Measured properties

compound	cell volume V (measured) [Å³]
Ag2NiScF7 (Imma, 44 atoms per cell, powder)	611.3
Be13Np (NaZn13 type, Fm-3c, Z = 8, Be-rich side of homogeneity range)	1082
LiLa3GeS7 (hexagonal, P63, Z = 2)	538.9
TlMnF3 (cubic perovskite, Pm-3m, 5 atoms per cell, 298 K, X-ray diffraction)	76.77
Gd6FeBi2 (P-62m, Z = 1, 290 K, diffraction)	257
LaNiC2 (orthorhombic CeNiC2 type, Amm2, 8 atoms per cell, 300 K, neutron powder diffraction)	111.9
ZnSnF6 (R-3, hexagonal axes, Z = 3, powder)	325.2
GePt (Pnma, 8 atoms per cell, diffraction)	128.6
Li2Te (antifluorite, Fm-3m, 12 atoms per cell)	276.8
LiMgSnPt (F-43m, Z = 4, powder X-ray diffraction)	258.3
Ag (fcc, Fm-3m, 4 atoms per cell, 293 K, printed as angstrom, probably old kX scale)	67.79
LiMg0.5Ti1.5O4 (alloy, spinel, P4332, Z = 8, superstructure)	586.4